Calculated properties

Within rSCAN, a two-dimensional structure of Pt$_3$SeS$_5$ (biaxial in-plane strain ε = +1.5%) (remark: doubtful) is found to have an ionisation energy of 6.69 eV.
Within LDA, a two-dimensional structure of hexagonal WO$_2$ (tungsten dioxide) (space group P6$_3$/mmc) (2 ML) is found to have a surface ionisation energy of 6.53 eV.
Experimentally, SnO2 (rutile, P42/mnm) has a surface ionisation energy of 8.5 eV. Within r²SCAN, rutile tin dioxide(100) surface (slab thickness = 4.8 Å) is found to have a surface ionisation energy of 8.41 eV.
Within GGA-PBE, the (010) surface of MgCd2ZnTe4 (space group Cm) (4.6 Å film) is found to have a surface ionisation energy of 5.54 eV.